Simulation summary

Calculations on CdCN2 (R-3m) with PET-OMAD-S (machine-learned potential) yield a mean linear thermal expansion coefficient at 300 K of 9.418 10⁻⁶/K, a mean Grüneisen parameter at 300 K of 1.077, a heat capacity at constant pressure at 300 K of 71.28 J/(mol K) and an entropy at 298.15 K of 86.80 J/(mol K).

Calculations on scheelite-type MoPbO4 with PET-OMAD-S (machine-learned potential) yield a mean linear thermal expansion coefficient at 300 K of 16.34 10⁻⁶/K, a mean Grüneisen parameter at 300 K of 1.514, a heat capacity at constant pressure at 300 K of 121.56 J/(mol K) and an entropy at 298.15 K of 163.08 J/(mol K). In the lab, it shows a linear thermal expansion coefficient of 18.7 10⁻⁶/K (powder, 298 to 1173 K, high-temperature X-ray diffraction), a Grüneisen parameter of 1.393 (298 K, Hill average from single-crystal elastic constants, ultrasonic pulse), a heat capacity of 119 J/(mol K) (298.15 K, adiabatic calorimetry) and a standard entropy of 38.5 cal/(mol K) (single crystal, 298 K).

Calculations on tetragonal zircon VBiO4 with PET-OMAD-S (machine-learned potential) yield a mean linear thermal expansion coefficient at 300 K of 8.391 10⁻⁶/K, a thermal expansion coefficient across the c axis at 300 K of 6.230 10⁻⁶/K, a thermal expansion coefficient along the c axis at 300 K of 12.71 10⁻⁶/K, a mean Grüneisen parameter at 300 K of 1.256, a heat capacity at constant pressure at 300 K of 118.14 J/(mol K) and an entropy at 298.15 K of 145.92 J/(mol K). Measurements on VBiO4 (monoclinic, C2/c) find a linear thermal expansion coefficient of 4.664 10⁻⁶/K (ceramic, 298 to 508 K, dilatometry).

Calculations on chalcopyrite GaCuSe2 with DFT-PBEsol yield a mean linear thermal expansion coefficient at 300 K of 7.776 10⁻⁶/K, a mean Grüneisen parameter at 300 K of 0.904, a heat capacity at constant pressure at 300 K of 95.00 J/(mol K) and an entropy at 298.15 K of 144.84 J/(mol K). Experimentally, GaCuSe2 (I-42d) has a linear thermal expansion coefficient of 13 10⁻⁶/K (chalcopyrite, along a).

With DFT-PBEsol, we obtain for B2 PdSc a mean linear thermal expansion coefficient at 300 K of 13.44 10⁻⁶/K, a mean Grüneisen parameter at 300 K of 2.161, a heat capacity at constant pressure at 300 K of 50.04 J/(mol K) and an entropy at 298.15 K of 79.92 J/(mol K).

Calculations on In3AlN4 (P-43m) with DFT-r2SCAN yield a mean linear thermal expansion coefficient at 300 K of 3.652 10⁻⁶/K, a mean Grüneisen parameter at 300 K of 0.792, a heat capacity at constant pressure at 300 K of 147.76 J/(mol K) and an entropy at 298.15 K of 152.88 J/(mol K).

Calculations on Cu3Au-type PbPd3 with DFT-PBEsol yield a mean linear thermal expansion coefficient at 300 K of 12.99 10⁻⁶/K, a mean Grüneisen parameter at 300 K of 2.533, a heat capacity at constant pressure at 300 K of 100.36 J/(mol K) and an entropy at 298.15 K of 163.28 J/(mol K).

With DFT-r2SCAN, we obtain for rock-salt ScS (Fm-3m) a mean linear thermal expansion coefficient at 300 K of 12.35 10⁻⁶/K, a mean Grüneisen parameter at 300 K of 1.859, a heat capacity at constant pressure at 300 K of 46.48 J/(mol K) and an entropy at 298.15 K of 52.96 J/(mol K).

Calculations on Tl2Y2Te3S (Cm) with DFT-PBEsol yield a mean linear thermal expansion coefficient at 300 K of 17.92 10⁻⁶/K, a mean Grüneisen parameter at 300 K of 1.492, a heat capacity at constant pressure at 300 K of 198.96 J/(mol K) and an entropy at 298.15 K of 378.24 J/(mol K).

Calculations on SrBrCl (F-43m) with DFT-r2SCAN yield a mean linear thermal expansion coefficient at 300 K of 24.79 10⁻⁶/K, a mean Grüneisen parameter at 300 K of 1.958, a heat capacity at constant pressure at 300 K of 76.05 J/(mol K) and an entropy at 298.15 K of 129.06 J/(mol K).

Calculations on stannite-type HgCu2SiTe4 with PET-OMAD-S (machine-learned potential) yield a mean linear thermal expansion coefficient at 300 K of 7.094 10⁻⁶/K, a mean Grüneisen parameter at 300 K of 0.796, a heat capacity at constant pressure at 300 K of 191.36 J/(mol K) and an entropy at 298.15 K of 342.88 J/(mol K).

Calculations on rock-salt HfC with DFT-r2SCAN yield a mean linear thermal expansion coefficient at 300 K of 5.488 10⁻⁶/K, a mean Grüneisen parameter at 300 K of 1.656, a heat capacity at constant pressure at 300 K of 38.04 J/(mol K) and an entropy at 298.15 K of 39.64 J/(mol K). As measured, it has a linear thermal expansion coefficient of 6.66 10⁻⁶/K, a heat capacity of 34.43 J/(mol K) (298 K) and a standard entropy of 40.1 J/(mol K) (298 K).

With PET-OMAD-S (machine-learned potential), we obtain for MgSeO (P2_13) a mean linear thermal expansion coefficient at 300 K of 12.05 10⁻⁶/K, a mean Grüneisen parameter at 300 K of 1.196, a heat capacity at constant pressure at 300 K of 66.18 J/(mol K) and an entropy at 298.15 K of 78.69 J/(mol K).

With DFT-r2SCAN, we obtain for Ga2PN (Cm) a mean linear thermal expansion coefficient at 300 K of 5.251 10⁻⁶/K, a mean Grüneisen parameter at 300 K of 0.867, a heat capacity at constant pressure at 300 K of 81.60 J/(mol K) and an entropy at 298.15 K of 87.68 J/(mol K).

With DFT-r2SCAN, we obtain for SnAlSc6C2 (Fm-3m) a mean linear thermal expansion coefficient at 300 K of 7.618 10⁻⁶/K, a mean Grüneisen parameter at 300 K of 1.258, a heat capacity at constant pressure at 300 K of 217.5 J/(mol K) and an entropy at 298.15 K of 241.1 J/(mol K).

With DFT-r2SCAN, we obtain for wurtzite GaN a mean linear thermal expansion coefficient at 300 K of 3.564 10⁻⁶/K, a thermal expansion coefficient across the c axis at 300 K of 3.594 10⁻⁶/K, a thermal expansion coefficient along the c axis at 300 K of 3.503 10⁻⁶/K, a mean Grüneisen parameter at 300 K of 0.825, a heat capacity at constant pressure at 300 K of 35.12 J/(mol K) and an entropy at 298.15 K of 32.04 J/(mol K). In the lab, GaN (P63mc) shows a linear thermal expansion coefficient of 5.6 10⁻⁶/K, a linear thermal expansion coefficient of 5.6 10⁻⁶/K (hexagonal, in the basal plane, average over temperature), a linear thermal expansion coefficient of 3.2 10⁻⁶/K (hexagonal, along c), a heat capacity of 35.4 J/(mol K) (single crystal, 298 K, DSC) and a standard entropy of 36.4 J/(mol K) (at 298 K, by low-temperature heat-capacity calorimetry).

With PET-OMAD-S (machine-learned potential), we obtain for Mg2SiGeO6 (R3) a mean linear thermal expansion coefficient at 300 K of 7.124 10⁻⁶/K, a thermal expansion coefficient across the c axis at 300 K of 6.977 10⁻⁶/K, a thermal expansion coefficient along the c axis at 300 K of 7.419 10⁻⁶/K, a mean Grüneisen parameter at 300 K of 1.274, a heat capacity at constant pressure at 300 K of 172.0 J/(mol K) and an entropy at 298.15 K of 127.6 J/(mol K).

With PET-OMAD-S (machine-learned potential), we obtain for trigonal BaSi2 (P-3m1) a mean linear thermal expansion coefficient at 300 K of 7.374 10⁻⁶/K, a mean Grüneisen parameter at 300 K of 0.726, a heat capacity at constant pressure at 300 K of 68.64 J/(mol K) and an entropy at 298.15 K of 95.64 J/(mol K). In the lab, BaSi2 (Pnma) shows a linear thermal expansion coefficient of 8.2 10⁻⁶/K (293 to 923 K).

Calculations on SnZrO4 (I4_1md) with PET-OMAD-S (machine-learned potential) yield a mean linear thermal expansion coefficient at 300 K of 3.533 10⁻⁶/K, a mean Grüneisen parameter at 300 K of 0.775, a heat capacity at constant pressure at 300 K of 116.34 J/(mol K) and an entropy at 298.15 K of 115.98 J/(mol K).

Calculations on chalcopyrite CuBSe2 with DFT-PBEsol yield a mean linear thermal expansion coefficient at 300 K of 7.903 10⁻⁶/K, a mean Grüneisen parameter at 300 K of 1.131, a heat capacity at constant pressure at 300 K of 85.44 J/(mol K) and an entropy at 298.15 K of 108.12 J/(mol K).

With DFT-r2SCAN, we obtain for Y3AlC (Pm-3m) a mean linear thermal expansion coefficient at 300 K of 7.259 10⁻⁶/K, a mean Grüneisen parameter at 300 K of 1.143, a heat capacity at constant pressure at 300 K of 113.25 J/(mol K) and an entropy at 298.15 K of 151.85 J/(mol K).

With DFT-PBEsol, we obtain for Cr (Im-3m) a mean linear thermal expansion coefficient at 300 K of 6.289 10⁻⁶/K, a mean Grüneisen parameter at 300 K of 1.612, a heat capacity at constant pressure at 300 K of 22.54 J/(mol K) and an entropy at 298.15 K of 22.08 J/(mol K). In the lab, it shows a linear thermal expansion coefficient of 6.3 10⁻⁶/K, a Grüneisen parameter of 1.19, a heat capacity of 23.3 J/(mol K) (bcc, 293 K) and a standard entropy of 23.77 J/(mol K).

Calculations on RhNiSi4 (P4/mmm) with DFT-PBEsol yield a mean linear thermal expansion coefficient at 300 K of 8.265 10⁻⁶/K, a mean Grüneisen parameter at 300 K of 1.647, a heat capacity at constant pressure at 300 K of 131.94 J/(mol K) and an entropy at 298.15 K of 136.20 J/(mol K).

Calculations on β-Y2Si2O7 with PET-OMAD-S (machine-learned potential) yield a mean linear thermal expansion coefficient at 300 K of 1.431 10⁻⁶/K, a mean Grüneisen parameter at 300 K of 0.263, a heat capacity at constant pressure at 300 K of 191.6 J/(mol K) and an entropy at 298.15 K of 188.1 J/(mol K). In experiments on it, the linear thermal expansion coefficient is 4.73 10⁻⁶/K (powder, 298.15 to 1773.15 K, high-temperature X-ray diffraction).

Calculations on V (Im-3m) (started as R-3m) with DFT-r2SCAN yield a mean linear thermal expansion coefficient at 300 K of 8.135 10⁻⁶/K, a mean Grüneisen parameter at 300 K of 1.559, a heat capacity at constant pressure at 300 K of 24.65 J/(mol K) and an entropy at 298.15 K of 30.66 J/(mol K). Experimentally, it has a linear thermal expansion coefficient of 8.3 10⁻⁶/K (bcc, 296 to 373 K), a Grüneisen parameter of 1.29 (at normal volume (V/V0 = 1)), a heat capacity of 24.9 J/(mol K) (300 K) and a standard entropy of 28.9 J/(mol K) (298.15 K, evaluated compilation).

With DFT (LDA), we obtain for rock-salt CaO (Fm-3m) a mean linear thermal expansion coefficient at 300 K of 10.56 10⁻⁶/K, a mean Grüneisen parameter at 300 K of 1.550, a heat capacity at constant pressure at 300 K of 42.22 J/(mol K) and an entropy at 298.15 K of 38.46 J/(mol K). Measurements on CaO (Fm-3m) find a linear thermal expansion coefficient of 13.8 10⁻⁶/K (273 to 1973 K), a Grüneisen parameter of 1.27, a heat capacity of 42 J/(mol K) (single crystal, 298 K) and a standard entropy of 9.5 cal/(mol K) (298 K, heat capacity measurements).

Calculations on Mg2Si2As3P (C2) with DFT-r2SCAN yield a mean linear thermal expansion coefficient at 300 K of 4.088 10⁻⁶/K, a mean Grüneisen parameter at 300 K of 0.530, a heat capacity at constant pressure at 300 K of 174.56 J/(mol K) and an entropy at 298.15 K of 213.04 J/(mol K).

With PET-OMAD-S (machine-learned potential), we obtain for Na2O (Fm-3m) a mean linear thermal expansion coefficient at 300 K of 26.16 10⁻⁶/K, a mean Grüneisen parameter at 300 K of 1.421, a heat capacity at constant pressure at 300 K of 69.42 J/(mol K) and an entropy at 298.15 K of 76.56 J/(mol K). Measurements on it find a heat capacity of 68.2 J/(mol K) (C1 type, 298 K) and a standard entropy of 75.06 J/(mol K) (298.15 K).

With DFT-PBEsol, we obtain for BaMg2As2 (C2/m) a mean linear thermal expansion coefficient at 300 K of 12.90 10⁻⁶/K, a mean Grüneisen parameter at 300 K of 1.286, a heat capacity at constant pressure at 300 K of 119.30 J/(mol K) and an entropy at 298.15 K of 172.05 J/(mol K).

With DFT-PBEsol, we obtain for AuPdNb6 (Pm-3) a mean linear thermal expansion coefficient at 300 K of 7.061 10⁻⁶/K, a mean Grüneisen parameter at 300 K of 1.784, a heat capacity at constant pressure at 300 K of 199.84 J/(mol K) and an entropy at 298.15 K of 292.88 J/(mol K).

With PET-OMAD-S (machine-learned potential), we obtain for Pt4InSn7 (P-43m) a mean linear thermal expansion coefficient at 300 K of 13.73 10⁻⁶/K, a mean Grüneisen parameter at 300 K of 2.154, a heat capacity at constant pressure at 300 K of 299.5 J/(mol K) and an entropy at 298.15 K of 524.4 J/(mol K).

With DFT-r2SCAN, we obtain for 2H-AlP a mean linear thermal expansion coefficient at 300 K of 2.859 10⁻⁶/K, a mean Grüneisen parameter at 300 K of 0.471, a heat capacity at constant pressure at 300 K of 40.96 J/(mol K) and an entropy at 298.15 K of 40.84 J/(mol K). Experiment gives AlP (F-43m) a standard entropy of 11.3 cal/(mol K) (298 K). Experiment gives AlP (zinc blende, F-43m) a linear thermal expansion coefficient of 4.5 10⁻⁶/K. Experiment gives AlP (zincblende, F-43m) a heat capacity of 42 J/(mol K) (298.15 K).